Computed values

| crystal | symmetry | case | method | remark | lattice constant b [Å] | experimental value |
|---|---|---|---|---|---|---|
| triclinic C3H20Cl2N2O5Pt | P-1, #2 | pressurized to 2 GPa | r²SCAN+D3(BJ) | doubtful: two programs disagree under rVV10 | 7.283 | C3H20Cl2N2O5Pt (P-1): a = 6.197, b = 8.163, c = 12.978 Å (single crystal, 150 K, single-crystal X-ray diffraction, on the paper's own axes) |